1. cubic boron arsenide (space group F-43m): r²SCAN shear modulus μ 137 GPa, Young's modulus 310 GPa, Poisson's ratio ν 0.13, crystallographic density D$_{x}$ 5.20 g/cm^3, bulk modulus (K) 141 GPa, universal elastic anisotropy (A$_{U}$) 0.14 [expt.: shear modulus = 128 GPa (cubic), Young's modulus = 388 GPa (cubic, single crystal), Poisson's ratio = 0.22 (cubic), density = 5.22 g/cm³ (zincblende, 300 K), bulk modulus = 148 GPa (zinc blende)]
2. Pd5Ga3 (space group Pbam): r²SCAN formation energy -0.64 eV/atom
3. amorphous Ta$_{0.5}$Nb$_{0.3}$Bi$_{0.2}$O$_{x}$: r²SCAN+rVV10 (remark: a learned potential made the glass) mass density ρ$_{m}$ 6.59 g/cm^3
4. Mn$_{4}$WO$_{5}$ (space group I4/m): r²SCAN+U crystallographic density D$_{x}$ 7.26 g/cm^3, E$_{hull}$ (compound itself excluded from the hull) 306 meV per atom, electronic density of states at the Fermi level N(E$_{F}$) 0.03 per eV per atom
5. Zr$_{2}$SbAs (space group R3m): r²SCAN computed band gap including spin-orbit coupling 0.00 eV
6. Sr$_{3}$Pd$_{2}$Sn$_{3}$(010) surface (space group C2/m), 7.0 Å slab: HSE06 work function Φ 3.57 eV
7. VWSe$_{2}$S$_{2}$ (space group P-6m2), evaluated at temperature T = 300 K: r²SCAN+rVV10 κ$_{lat}$ (a axis) 83 W m⁻¹ K⁻¹, lattice thermal conductivity along the b axis 83 W m⁻¹ K⁻¹, lattice thermal conductivity along the c axis 1.8 W m⁻¹ K⁻¹
8. Ruddlesden-Popper Ba$_{2}$ZrS$_{4}$, holes: HSE06+SOC maximum S²σ/τ at 300 K 16 ×10¹⁰ W/(m K² s), maximum S²σ/τ at 600 K 36 ×10¹⁰ W/(m K² s), maximum S²σ/τ at 900 K 50 ×10¹⁰ W/(m K² s)
9. ThCN (space group C2/m): r²SCAN N a-axis RMS displacement at 298 K 0.078 angstrom, RMS atomic displacement (N, b axis, 298 K) 0.081 angstrom, rms displacement of N along c at 298 K 0.082 angstrom
10. Na2SrCoO4 (space group I-4): HSE06 computed bandgap energy 2.69 eV
11. MnAuTe4 (space group C2/m): r²SCAN+rVV10 mean atomic volume 26.7 Å³/atom
12. Cs2Bi2PaS6 (space group C2/m): r²SCAN+rVV10 energy offset ΔE to the next same-spin valence band 1.74 eV, energy spacing ΔE between the α- and β-spin valence-band tops 1.80 eV
13. Co5Pd (space group P-3m1): MACE-MPA-0 (machine-learned potential) (remark: without LO-TO splitting) top zone-centre optical mode 233 cm^-1
14. SrPd$_{4}$Si$_{2}$ (space group P4$_{2}$/mnm): r²SCAN volume-specific absorption cross-section σ$_{abs}$/V of a small sphere in H₂O (400–700 nm) 23 μm²/μm³, volume-specific absorption cross-section σ$_{abs}$/V of a small sphere in H₂O (700–1350 nm) 5.0 μm²/μm³
15. La$_{2}$PdPtP$_{2}$ (space group P-6m2): r²SCAN elastic stiffness constant C$_{11}$ 206 GPa, elastic stiffness constant C$_{12}$ 100 GPa, elastic stiffness constant C$_{13}$ 74.4 GPa, elastic stiffness constant C$_{33}$ 151 GPa, elastic stiffness constant C$_{44}$ 43.3 GPa
16. SrYPt4 (space group F-43m): r²SCAN wavelength of the reflectance dip 490 nm, dip reflectance 51 %
17. FeNi$_{3}$Pd$_{4}$ (space group C2/m): r²SCAN plasma frequency ω$_{p}$ 5.60 eV, root mean square (RMS) electron velocity on the Fermi surface 4.15 ×10⁵ m/s, resistivity–mean free path product (ρλ) 9.70 ×10⁻¹⁶ Ω m², smallest intraband plasma frequency 5.50 eV, plasma frequency along the direction where it is highest 5.73 eV, resistivity scaling figure of merit ρλ for the best axis 9.26 ×10⁻¹⁶ Ω m²
18. SrCd$_{2}$Br$_{6}$·8H$_{2}$O (space group P2$_{1}$2$_{1}$2): r²SCAN+rVV10 elastic stiffness constant C$_{44}$ 12.8 GPa, elastic stiffness constant C$_{55}$ 11.3 GPa, elastic stiffness constant C$_{66}$ 12.3 GPa
19. Mg$_{3}$STe$_{2}$ (space group Imm2): r²SCAN highest Γ-point phonon frequency of the simulation cell 325.6 cm^-1
20. In2GaAlTe4 (space group C2), electrons: r²SCAN+SOC (remark: The undoped crystal's own electrons and holes change the coefficient by 10 μV/K or more up to 10¹⁹ per cm³ at 600 K and up to 10¹⁹ at 900 K, and the second set's often at heavier doping and lower temperature too. Those values hang on the gap, and on giving electrons and holes the same relaxation time. r2SCAN usually makes a gap too narrow. HSE06 gives these bands a gap of 0.70 eV) thermoelectric power at 300 K and a carrier density of 1e+18 cm⁻³ -554 μV/K, thermoelectric power at 300 K and a carrier density of 1e+19 cm⁻³ -361 μV/K, thermoelectric power at 300 K and a carrier density of 1e+20 cm⁻³ -195 μV/K, thermoelectric power at 300 K and a carrier density of 1e+21 cm⁻³ -55 μV/K
21. KNaTeO3 (space group P-3): r²SCAN E$_{hull}$ 42 meV per atom, energy of cohesion 3.71 eV/atom, crystallographic density D$_{x}$ 3.68 g/cm^3, ΔH$_{f}$ (incl. SOC) -1.581 eV/atom
22. YbOBr (space group P4/nmm): r²SCAN+rVV10 (remark: may be too low, without LO-TO splitting) max. phonon frequency 615 cm^-1
23. wolframite-type iron orthoniobate, neutral $\mathrm{H_{i}}$ defect, relative to the pure elements, supercell of 24 atoms: PBEsol defect formation enthalpy ΔH$_{f}$ -0.57 eV
24. Ca$_{2}$LaZn (space group I4/mmm): r²SCAN E$_{hull}$ 5 meV per atom, energy of cohesion 2.55 eV/atom, crystallographic density D$_{x}$ 3.48 g/cm^3
25. BaGaSi5O2N7 (space group P1): r²SCAN bulk modulus B 159 GPa
26. Mg$_{2}$PdGa$_{2}$ (space group C2/m): r²SCAN (remark: metallic, and in good metals electrons carry most of the heat) Pugh's ratio B/G 3.32, longitudinal elastic wave velocity (v$_{l}$) 4.36 km s⁻¹, speed of sound (transverse waves) 2.02 km s⁻¹, average elastic wave velocity v$_{m}$ 2.28 km s⁻¹, Debye temperature (Θ$_{D}$) 257 K, theoretical minimum κ$_{L}$ 0.67 W m⁻¹ K⁻¹
27. Y$_{3}$Al$_{2}$InN$_{6}$ (space group C2/m): r²SCAN formation energy -1.19 eV/atom
28. Rb$_{6}$HgSe$_{4}$(11-20) surface (space group P6$_{3}$mc), terminated by Rb over RbSe: r²SCAN+rVV10 γ$_{surf}$ 0.31 J/m²
29. Rb$_{2}$MnSnTe$_{4}$ (space group Fddd): r²SCAN+rVV10 absolute value of the nuclear quadrupole coupling constant of manganese 5.01 MHz, Mn NQR frequency ν$_{NQR}$ (highest line) 1.48 MHz, V$_{zz}$(Sn) -0.88 ×10²¹ V/m², η$_{Q}$(Sn) 0.42, V$_{zz}$(Te) 46.7 ×10²¹ V/m², η$_{Q}$(Te) 0.39
30. CeNi$_{2}$Sb$_{2}$ (space group P4/nmm): r²SCAN ρ × λ (worst axis) 36.0 ×10⁻¹⁶ Ω m²
31. Ca$_{2}$Ga$_{2}$Se$_{2}$S$_{3}$ (space group P-3m1), evaluated at temperature T = 600 K: r²SCAN+rVV10 cubic-to-harmonic force ratio in percent at classical thermal displacements 28, four-phonon share of heat-carrying phonon scattering in per cent 14, tunnelling contribution as a percentage of thermal conductivity 5
32. HfTe$_{2}$(0001) deposited on BaMoO$_{3}$(100): r²SCAN+rVV10 work per unit area to separate the interface into two free surfaces 0.948 J/m², minimum atom–atom distance between film and substrate 3.30 angstrom, Φ(HfTe$_{2}$) − Φ(BaMoO$_{3}$) 3.24 eV